DFT results

DFT (PBEsol) run on tetragonal FeGa3 [P42/mnm, tetragonal] finished: V/N = 15.4 Å^3/atom [measured: volume = 16.07 Å³/atom (diffraction)]
hybrid DFT (HSE06) run on V2Te2O9 [P21/c], interstitial V (remark: further charges may be stable) finished: (5+/4+) charge transition level above the VBM = 1.28 eV, (5+/4+) charge transition level below the CBM = 1.95 eV, (4+/2+) charge transition level above the VBM = 1.40 eV, (4+/2+) charge transition level below the CBM = 1.83 eV, (2+/+) charge transition level above the VBM = 1.82 eV, (2+/+) charge transition level below the CBM = 1.41 eV
r²SCAN+rVV10 run on LaAgTeS [R-3m] finished: electron occupation of the 4d subshell per silver atom = 9.9, occupied Ag 4d band centre relative to the VBM = -3.72 eV, electron occupation of the 5d subshell per lanthanum atom = 1.8, electron occupation of the 4f subshell per lanthanum atom = 0.2, occupied La 4f band centre relative to the VBM = -1.71 eV, electron occupation of the 5s subshell per tellurium atom = 1.8
DFT (r2SCAN) run on V4As3 on top of CdS(10-10) finished: interfacial energy σ = 0.57 J/m²
r²SCAN+rVV10 run on monoclinic AlC4N2H4Br3 [C2/c, monoclinic] finished: 1D u_rms(Al) at 0 K = 0.054 angstrom, 1D u_rms(C) at 0 K = 0.069 angstrom, 1D u_rms(N) at 0 K = 0.061 angstrom, 1D u_rms(H) at 0 K = 0.141 angstrom, 1D u_rms(Br) at 0 K = 0.056 angstrom
DFT (r2SCAN) run on tetragonal MnNi2Cu [I-4m2, tetragonal] finished: CIELAB lightness L* = 83, a* = 1, colour coordinate b* = 1, chroma C* = 2
r²SCAN+rVV10 run on orthorhombic Sr2ZnAs2 [Ibam, orthorhombic] finished: phonon free energy F_ph(50 K) = 23 meV/atom, phonon free energy F_ph(100 K) = 18 meV/atom, phonon free energy F_ph(200 K) = -6 meV/atom, phonon free energy F_ph(298 K) = -42 meV/atom, phonon free energy F_ph(600 K) = -195 meV/atom, phonon free energy F_ph(1000 K) = -457 meV/atom
TPSS run on Mg6PtGa2 [P-62m] finished: density of states within about 0.2 eV of the Fermi energy = 0.333 states/eV per atom
r²SCAN and r²SCAN+rVV10 run on triclinic Ca4Al2(CO3)(OH)12·5H2O [P1, triclinic] (remark: signs depend on the cell's orientation) finished: bare electronic contribution to r53 = 0.15 pm/V, bare electronic contribution to r11 = -0.26 pm/V, bare electronic contribution to r61 = -0.12 pm/V, bare electronic contribution to r12 = -0.11 pm/V, bare electronic contribution to r52 = -0.05 pm/V, bare electronic contribution to r22 = -0.01 pm/V
DFT (PBEsol) run on GeSbO2I [I4mm] finished: V/N = 18.5 Å^3/atom
DFT (r2SCAN) run on (103)-oriented tetragonal Cu2CdSiS4 surface [I-42m, tetragonal], top layer S, then Si, from the bulk band edges finished: surface electron affinity (EA) = 4.03 eV
DFT (r2SCAN) run on orthorhombic La6Cu5Al [Cmmm, orthorhombic] finished: bare conduction-electron plasma energy E_p = 3.58 eV, lowest unscreened intraband plasma energy over electric-field directions = 3.52 eV, lowest plasmon frequency = 11.36 eV, Q_LSP (−ε′/ε″) at 633 nm = 0.20, solar absorptance at zero transmittance = 40 %, visible light transmission (VLT) through a 10 nm film = 27 %
DFT (r2SCAN) run on tetragonal Y2TiPd3Ga4 [P-4m2, tetragonal] finished: C_abs/V of a small sphere in water (400–700 nm) = 24 μm²/μm³, C_abs/V of a small sphere in water (700–1350 nm) = 4.5 μm²/μm³
DFT (r2SCAN) run on triclinic CrPd6Pt2 [P-1, triclinic] finished: nearest-neighbour Pt–Pt distance = 2.70 angstrom, closest Cr–Pd contact distance = 2.72 angstrom, nearest-neighbour Pd–Pd distance = 2.74 angstrom
DFT (r2SCAN) run on tetragonal Ti2PtCu2AuZn2 [P-4m2, tetragonal] finished: bandgap calculated with spin–orbit coupling (SOC) = 0.00 eV
mBEEF run on TiAgCoCu [Pmmm] (remark: doubtful: it includes the strain energy of another functional's geometry) finished: enthalpy of formation = 0.09 eV atom⁻¹